Computed values

Calculations on corundum-type Mg$_{4}$Ta$_{2}$O$_{9}$ (T = 300 K) with r2SCAN yield a lattice thermal conductivity of 7.9 W/(m K), an isotopically pure lattice thermal conductivity of 8.0 W/(m K), a lattice thermal conductivity in 100 nm grains of 4.5 W/(m K), a lattice thermal diffusivity of 2.8 mm²/s, an isochoric heat capacity of 2.84 MJ/(m³ K) and a heat capacity weighted anharmonic linewidth percent of frequency of 1.6.

Calculations on SrLaY$_{2}$Co in P4/mmm with r2SCAN yield a nearest neighbours (La–Co) of 2.70 Å, a nearest neighbours (Y–Co) of 2.78 Å and a nearest neighbours (Sr–Y) of 3.88 Å.

With r2SCAN, we obtain for La$_{2}$Rh$_{4}$GaSb$_{3}$ in P$\bar{4}$m2 an elastic constant (C11) of 179 GPa, an elastic constant (C12) of 73.3 GPa, an elastic constant (C13) of 112 GPa, an elastic constant (C33) of 182 GPa, an elastic constant (C44) of 48.1 GPa and an elastic constant (C66) of 20.2 GPa.

With r2SCAN+rVV10, we obtain for amorphous Ge42Sb23Se35 (remark: a learned potential made the glass; this method failed its lab check; its conductivities tend to be low) a Allen-Feldman thermal conductivity (100 K) of 0.166 W/(m K), a Allen-Feldman thermal conductivity (150 K) of 0.177 W/(m K), a Allen-Feldman thermal conductivity (200 K) of 0.181 W/(m K), a Allen-Feldman thermal conductivity (250 K) of 0.183 W/(m K), a Allen-Feldman thermal conductivity (400 K) of 0.186 W/(m K) and a Allen-Feldman thermal conductivity (500 K) of 0.186 W/(m K).

Calculations on titanium(II) telluride (TiTe) in P6$_{3}$/mmc with r2SCAN yield an electrons per atom (filled shells, Ti 3d) of 3.0, a band centre from the Fermi level (filled shells, Ti 3d) of -1.52 eV, an electrons per atom (filled shells, Te 5s) of 1.7, a band centre from the Fermi level (filled shells, Te 5s) of -12.27 eV, an electrons per atom (filled shells, Te 5p) of 4.6 and a band centre from the Fermi level (filled shells, Te 5p) of -4.00 eV.

Calculations on Fr$_{2}$MnF$_{6}$ in Fm$\bar{3}$m with r2SCAN with spin–orbit coupling yield a spin magnetisation of 0.18 T.

Calculations on Te vacancy in Zn3BeTe4 in P-43m with DD-RSH-CAM (remark: further charges may be stable) yield a transition level above valence band (+2/0) of 1.02 eV, a transition level below conduction band (+2/0) of 2.13 eV, a transition level above valence band (0/-2) of 1.92 eV and a transition level below conduction band (0/-2) of 1.24 eV.

With evGW@r2SCAN, we obtain for W$_{2}$CrSe$_{4}$Te$_{2}$ in P3m1 ((0001) biaxial strain, ε = -0.75%) a calculated smallest direct gap of 0.850 eV.

Calculations on LiGe$_{3}$AsTe$_{5}$ in R3m with r2SCAN+rVV10 yield a formation energy of -0.18 eV per atom.

Calculations on Zr$_{3}$Tc$_{2}$Al in P4/mmm with r2SCAN yield a states at the Fermi level of 0.45 per eV per atom.

With r2SCAN+rVV10, we obtain for a-Al$_{25}$Ti$_{7.3}$La$_{6.2}$O$_{61.5}$ (remark: a learned potential made the glass) an electronic dielectric constant of 3.47 and a static dielectric constant of 13.5.

Calculations on Ag vacancy in AgCuInGaTe4 in I-4 (in the growth that favours it most) with r2SCAN+rVV10 with HSE06 band edges yield a formation energy with Fermi level in mid gap of -0.06 eV.

With r2SCAN, we obtain for a (0001)-oriented surface of Ir$_{2}$PbSn$_{2}$ in P6$_{3}$/mmc a surface energy of 0.89 J/m².

Calculations on AgCuIn2Te4 in I-42m (+2% biaxial strain in the (001) plane, other dimensions held) with PBEsol yield a calculated band gap of 0.00 eV.

With r2SCAN+rVV10 shifted to the HSE06 gap, we obtain for AcMgPbI in R$\bar{3}$m a refractive index at long wavelengths of 3.25, an electronic permittivity of 10.5, a refractive index at 589 nm of 4.32, a birefringence at long wavelengths of 0.166, a birefringence at 589 nm of 0.649 and an onset of direct absorption at 1 per μm of 1.31 eV.

Calculations on CsBaSrO$_{6}$I in R3 with r2SCAN yield a mean electronic relative permittivity of 3.111, a long-wavelength refractive index (mean over directions) of 1.764 and a birefringence (extraordinary less ordinary index) of -0.061.

Calculations on Cs3SbS3 in P213 with r2SCAN+rVV10 (remark: without LO-TO splitting) yield a highest zone-center phonon frequency of 340 cm⁻¹.

Calculations on Bi3SbTe6 in R-3m with r2SCAN+rVV10 yield a volume of 34.5 Å³ per atom.

Calculations on a (100)-oriented surface of Y$_{4}$N$_{2}$Te$_{3}$ in P2$_{1}$/c (Te-terminated, with Te and Y beneath, from the bulk band edges) with HSE06 yield a surface electron affinity of 3.03 eV.

With r2SCAN, we obtain for SrZn$_{3}$(CO$_{3}$)$_{4}$ in R32 an elastic constant (C11) of 195 GPa, an elastic constant (C12) of 142 GPa, an elastic constant (C13) of 77.2 GPa, an elastic constant (C33) of 129 GPa, an elastic constant (C44) of 26.5 GPa and an elastic constant (C14) of 10.0 GPa.

With PBEsol+DMFT, we obtain for Fe$_{5}$GaSi$_{2}$ in I4/mmm a largest lasting moment of a d shell in the paramagnet of 2.181 μB and a largest instantaneous moment of a d shell of 2.494 μB.

Calculations on Zn$_{4}$(P$_{2}$Se$_{6}$)$_{3}$ in C2/m with r2SCAN+rVV10 yield a nearest neighbours (P–Se) of 2.16 Å and a nearest neighbours (Zn–Se) of 2.43 Å.

With HSE06 with spin–orbit coupling, we obtain for electrons in KGaH$_{2}$ in Cmcm a Seebeck coefficient at 900 K (doping 1e+18 per cm³) of -506 μV/K, a Seebeck coefficient at 900 K (doping 1e+19 per cm³) of -312 μV/K and a Seebeck coefficient at 900 K (doping 1e+20 per cm³) of -147 μV/K.

Calculations on Ti$_{4}$TaGe$_{3}$ in I4/mcm with r2SCAN yield an absorption of a small sphere in water (400 to 700 nm) of 12 μm²/μm³ and an absorption of a small sphere in water (700 to 1350 nm) of 5.8 μm²/μm³.

Calculations on Cs2SrCu2H6 in R-3m with HSE06 yield a calculated least direct gap of 2.98 eV and a calculated band gap with spin-orbit coupling of 2.93 eV.

With TM, we obtain for MgZrPd$_{2}$ in P6$_{3}$/mmc a volume of 17.7 Å³ per atom.

With r2SCAN+rVV10, we obtain for LiTlAl$_{2}$Br$_{8}$ in P$\bar{3}$ an electron density of states mass of 3.9 m_e, an effective density of conduction states at 300 K of 1.9e+20 per cm³, a distance to the next conduction band of 0.17 eV, a hole mass of 5.7 m_e, a hole density of states mass of 11 m_e and an effective density of valence states at 300 K of 9.3e+20 per cm³.

With HSE06, we obtain for LaAgSe$_{2}$ in R$\bar{3}$m a calculated band gap of 2.57 eV.

Calculations on CuMg$_{2}$GaS$_{4}$ in I$\bar{4}$2m with a hybrid's calculation of manganese's light (HSE06 ΔSCF on r2SCAN+U's structure, scaled to measurement) yield an energy of Mn²⁺'s emission of 2.089 eV.

With HSE06+D3, we obtain for a sheet of NbSe$_{2}$I$_{2}$ in C2/m (2-layer) a cleavage energy of 0.18 J/m².

Calculations on ordered Sn$_{0.9}$Si$_{0.1}$ in R3m ((0001) biaxial strain, ε = +3%) with PBEsol yield a lowest optical phonon at the zone centre (negative if imaginary) of 25.03 cm⁻¹.

With r2SCAN+rVV10, we obtain for Y$_{8}$P$_{3}$Te$_{4}$S in R$\bar{3}$m an interband ε2 (3 eV) of 5.2 and an interband ε2 (5 eV) of 9.5.